Computed values

formula & symmetry & case & experiment & functional & electronic heat capacity coefficient [mJ/(mol K²)] \\
\hline
Ti$_{3}$MgN & Pm$\bar{3}$m & - & - & PBEsol+DMFT & 8.945 \\
Co3PtNi2 & P2/m & - & - & PBEsol+DMFT & 112.56 \\
Al$_{3}$CuCo$_{3}$Ir & P4mm & - & - & PBEsol+DMFT & 86.72 \\
Ga$_{3}$Co$_{2}$Ir & P4/mmm & - & - & PBEsol+DMFT & 13.998 \\
TiPtIn & P63/mmc & - & - & PBEsol+DMFT & 6.264 \\
SnNi$_{2}$Sb & P$\bar{6}$m2 & (0001) biaxial strain, ε = -1.2% & - & PBEsol+DMFT & 6.064 \\
3R-NbSe$_{2}$ & - & - & NbSe2 (P63/mmc): Sommerfeld coefficient = 19.08 mJ/(mol K²) (from 0.6 to 10 K, by relaxation calorimetry, on a single crystal) & PBEsol+DMFT & 7.938 \\
CuMn$_{3}$ & Pmmn & - & - & PBEsol+DMFT & 26.948 \\
PdZn$_{6}$Co & P4/mmm & at p = 10 GPa & - & PBEsol+DMFT & 10.976 \\
AgCo$_{4}$Pd & F$\bar{4}$3m & - & - & PBEsol+DMFT & 226.50 \\
3R-NbS$_{2}$ & - & - & NbS2 (phase not stated): Sommerfeld coefficient = 10.71 mJ/(mol K²) & PBEsol+DMFT & 7.458 \\
Ni$_{2}$LaCaAs$_{2}$ & P$\bar{3}$m1 & - & - & PBEsol+DMFT & 5.352 \\
Ti2SnC MAX phase & P63/mmc & - & - & PBEsol+DMFT & 5.200 \\
Pt$_{4}$V(110) surface & I4/m & thickness t = 4.3 Å & - & PBEsol+DMFT & 31.785 \\
Al$_{8}$Pt$_{7}$Ru & Pm$\bar{3}$m & - & - & PBEsol+DMFT & 17.17 \\
Ti$_{2}$CoS$_{4}$ & C2/m & at p = 2 GPa & - & PBEsol+DMFT & 17.199 \\
FeMn$_{3}$B$_{3}$C & Pm & (001) biaxial strain, ε = +1.6% & - & PBEsol+DMFT & 67.504 \\
Al$_{5}$Ni$_{3}$PtCo & P4mm & ordered P4mm structure with 18% unlike-atom pairs & - & PBEsol+DMFT & 10.50 \\
NbTaSnTe$_{6}$ & Cm & - & - & PBEsol+DMFT & 11.547 \\
CuCo$_{2}$ & I4/mmm & - & - & PBEsol+DMFT & 48.75 \\
Al$_{2}$Ag$_{2}$Co & Imm2 & - & - & PBEsol+DMFT & 6.450 \\
Pt$_{3}$RhHf$_{2}$ & P4mm & - & - & PBEsol+DMFT & 10.122 \\
IrRuGa$_{2}$ & Fm$\bar{3}$m & - & - & PBEsol+DMFT & 2.676 \\
NbTa$_{3}$Pb$_{2}$Ba$_{2}$O$_{12}$ & I4mm & - & - & PBEsol+DMFT & 22.46 \\